Computed values

Formula & Space group & Case & Functional & Remark & Result & measured \\
\hline
Cd2OTe & I-42d & +3% biaxial strain in the (001) plane & DFT (PBEsol) & without LO-TO splitting & top optical phonon 394 cm⁻¹ & - \\
θ-aluminum(III) oxide & - & at T = 600 K & DFT (r2SCAN) & - & lattice thermal conductivity within one 100 nm grain (a) 8.8 W/(m K); lattice thermal conductivity within one 100 nm grain (b) 18 W/(m K); lattice thermal conductivity within one 100 nm grain (c) 10 W/(m K) & - \\
Pd4Zn & Fdd2 & - & DFT (r2SCAN) & - & colour CIELAB (L*) 83; colour CIELAB (a*) 0.00; colour CIELAB (b*) 3; colour CIELAB (C*) 3 & - \\
Ta$_{5}$Te$_{2}$ & I4/mmm, no. 139 & - & r²SCAN+rVV10 & - & elastic constant (C11) 200 GPa; elastic constant (C12) 65.9 GPa; elastic constant (C13) 42.9 GPa; elastic constant (C33) 72.5 GPa; elastic constant (C44) 13.8 GPa; elastic constant (C66) 88.6 GPa & - \\
N$_{3}$Sc$_{4}$Si & P6$_{3}$/mmc, no. 194 & - & DFT (r2SCAN) & - & absorption of a small sphere in water (400 to 700 nm) 22 μm²/μm³; absorption of a small sphere in water (700 to 1350 nm) 8.5 μm²/μm³ & - \\
AlInO$_{3}$ & P6$_{3}$/mmc, no. 194 & antisite In on the Al sublattice, in the growth environment that most promotes this defect & r²SCAN with HSE06 band edges & - & formation energy with Fermi level in mid gap 0.48 eV & - \\
C10H16ClN2S4Sb & P-1 & - & r²SCAN+rVV10 & - & electron density of states mass 2.3 m_e; effective density of conduction states at 300 K 8.7e+19 per cm³; distance to the next conduction band 0.24 eV; hole mass 17 m_e; hole density of states mass 12 m_e; effective density of valence states at 300 K 1e+21 per cm³ & - \\
CaNiRhAs2 & P4/nmm & - & DFT (r2SCAN) & - & permittivity at 633 nm (ε1) -0.99; permittivity at 633 nm (ε2) 19 & - \\
PrB$_{6}$ (111)/La$_{2}$O$_{2}$S (0001) interface & - & - & r²SCAN+rVV10 & this method failed a lab check: work of separation & work of separation 0.955 J/m² & - \\
Au$_{3}$Nb$_{12}$Ta & Pmmm, no. 47 & - & DFT (r2SCAN) & - & interband ε2 (0.5 eV) 136; interband ε2 (0.75 eV) 87; interband ε2 (1 eV) 73; interband ε2 (1.25 eV) 53; interband ε2 (1.5 eV) 42; interband ε2 (2 eV) 31 & - \\
GaN/In0.125Al0.375Ga0.5N on GaN(0001) & - & - & HSE06 with spin–orbit coupling & - & electron barrier from the first layer into the second 0.0367 eV & - \\
Al$_{3}$B$_{4}$O$_{12}$Sr & R32, no. 155 & - & DFT (r2SCAN) & - & electron mass (in the ab plane) 6.3 m_e; electron mass (along c) 38 m_e & - \\
Sm$_{2}$Zn$_{17}$ & R$\bar{3}$m, no. 166 & - & DFT (r2SCAN) & - & volume 15.7 Å³ per atom & volume = 16.31 Å³/atom (diffraction) \\
CaMg$_{2}$ & P6$_{3}$/mmc, no. 194 & - & BEEF-vdW & - & energy of formation -0.13 eV per atom & formation enthalpy = -39.4 kJ/mol (Laves phase, 298 K, acid solution calorimetry) \\
Hf$_{2}$N$_{4}$NiSr & Cmcm, no. 63 & - & DFT (r2SCAN) & - & states at the Fermi level per eV per atom of its element (Sr 4d) 0.033; states at the Fermi level per eV per atom of its element (Ni 3d) 0.47; states at the Fermi level per eV per atom of its element (Hf 5d) 0.043; states at the Fermi level per eV per atom of its element (N 2p) 0.091 & - \\
AuBa$_{2}$Si$_{3}$ & Fddd, no. 70 & - & DFT (r2SCAN) & - & mean Bader charge (Ba) 1.26 e; mean Bader charge (Au) -1.09 e; mean Bader charge (Si) -0.47 e & - \\